As measured, As2Te3 (C2/m) has a band gap of 1.0 eV (298 K). As measured, As2Te3 (monoclinic, C2/m) has a density of 6.25 g/cm³. At the HSE06+D3 level, rhombohedral arsenic tritelluride shows a calculated min. direct gap of 0.28 eV, a calculated density of 6.82 g/cm³ and an energy above the convex hull of competing phases of 10 meV/atom. According to HSE06, Ba2RhTaO6 [P6_3/mmc, #194] has a calculated min. direct gap of 3.76 eV, a calculated energy gap including spin-orbit interaction of 3.54 eV and a calculated minimum vertical band gap in the presence of SOC of 3.70 eV. Experimentally, Sr2Si5N8 (Pmn21) has an optical gap of 4.4 eV (approximate, reflection spectrum). At the G0W0 from r2SCAN level, Sr2Si5N8 [Pmn2_1, #31] (on the r2SCAN structure) shows a calculated min. direct gap of 5.13 eV. According to HSE06, PtTeICl [P2_1/m, #11] has a calculated min. direct gap of 1.15 eV, a calculated energy gap including spin-orbit interaction of 0.51 eV and a calculated minimum vertical band gap in the presence of SOC of 1.07 eV. According to HSE06, PdS6I2 [P-1, #2] has a calculated min. direct gap of 1.78 eV, a calculated energy gap including spin-orbit interaction of 1.50 eV and a calculated minimum vertical band gap in the presence of SOC of 1.73 eV. According to r2SCAN+rVV10, C20H17N3 [P2_1, #4] has a calculated min. direct gap of 1.75 eV. As measured, Bi2O2IBr (alloy, P4/nmm) has a band gap of 1.81 eV (diffuse-reflectance absorption edge). According to HSE06, Bi2O2IBr [P4mm, #99] has a calculated min. direct gap of 2.81 eV, a calculated energy gap including spin-orbit interaction of 1.87 eV and a calculated minimum vertical band gap in the presence of SOC of 2.13 eV. At the HSE06 level, C2H8Br3CdN [P2_1/c, #14] shows a calculated min. direct gap of 4.67 eV and a calculated energy gap including spin-orbit interaction of 4.61 eV. According to HSE06, CaFeO2Br [C2/m] has a calculated min. direct gap of 3.74 eV. According to HSE06, (ClO2)RuF6 [P2/c, #13] has a calculated min. direct gap of 2.94 eV. According to HSE06, CuAuGaAlTe4 [I-4, #82] has a calculated min. direct gap of 1.25 eV. Measurements on RbPb2Cl5 (P21/c) find a band gap of 4.83 eV (monoclinic). At the evGW0 level, RbPb2Cl5 [P21/c] (on the r2SCAN+rVV10 structure) shows a calculated min. direct gap of 5.98 eV.